DFT results

compound, symmetry, system, theory, remark, result, experiment
TaPtTe5, Cmcm, -, r2SCAN+rVV10, -, bulk modulus 37 GPa, -
K2Sn(SO4)2, "R-3m, no. 166", -, r2SCAN, -, hole mass (in the ab plane) 1.6 m_e; hole mass (along c) 18 m_e, -
K3La2BiS6, "C2/m, no. 12", -, r2SCAN shifted to the HSE06 gap with spin–orbit coupling, -, onset of direct absorption at 1 per μm 3.23 eV; calculated onset above band gap 0.04 eV; onset of direct absorption at 10 per μm 3.23 eV; direct absorption at 589 nm 0.00 per μm; efficiency of an ideal solar cell 0.5 μm thick by direct absorption 2.6 %, -
Co5CuGa4, "P4/mmm, no. 123", "(110) face, d_slab = 8.0 Å", r2SCAN, -, calculated band gap 0.00 eV, -
Ba2BiInSe5, "Cmc21, no. 36", "substitutional F on the Se site (FSe), at (0, 0.5, 0.91) on Wyckoff site 4a, growth optimized to form this defect", r2SCAN+rVV10 with HSE06 band edges, -, formation energy with Fermi level in mid gap 0.93 eV, -
TaPt9In2, "P-3m1, no. 164", -, r2SCAN, -, calculated band gap 0.00 eV, -
La2NiPt3Ge4, "P-4m2, no. 115", -, r2SCAN, -, energy of formation -0.95 eV/atom, -
EuAu5, "P6/mmm, no. 191", -, r2SCAN, -, elastic constant (C11) 148 GPa; elastic constant (C12) 80.5 GPa; elastic constant (C13) 86.9 GPa; elastic constant (C33) 179 GPa; elastic constant (C44) 19.0 GPa, -
Ba2PtBi2, C2/m, -, r2SCAN+rVV10, -, interband ε2 (3 eV) 9.7; interband ε2 (5 eV) 7.4, -
Be4ZnSe5, "I-4m2, no. 119", -, r2SCAN, doubtful, mean electron mass 0.40 m_e, -
magnesium gallium selenide (MgGa2Se4), "P-42m, no. 111", -, r2SCAN+rVV10 shifted to the HSE06 gap, -, refractive index at long wavelengths 2.45; electronic permittivity 6.00; refractive index at 589 nm 2.63; birefringence at long wavelengths 0.011; birefringence at 589 nm 0.028; onset of direct absorption at 1 per μm 2.39 eV, "MgGa2Se4 (I-4): size of the birefringence = 0.048 (at 546 nm, polarizing microscope with Berek compensator)"
LTO lanthanum copper oxide, -, start: r²SCAN, spin-polarised G₀W₀@r2SCAN (with r2SCAN+U's spin-orbit coupling added), -, splitting of the conduction edge between the spins by G0W0 from r2SCAN with spin-orbit coupling 0.00 eV; margin from the conduction edge up to the lowest empty d level by G0W0 from r2SCAN with spin-orbit coupling 0.00 eV, -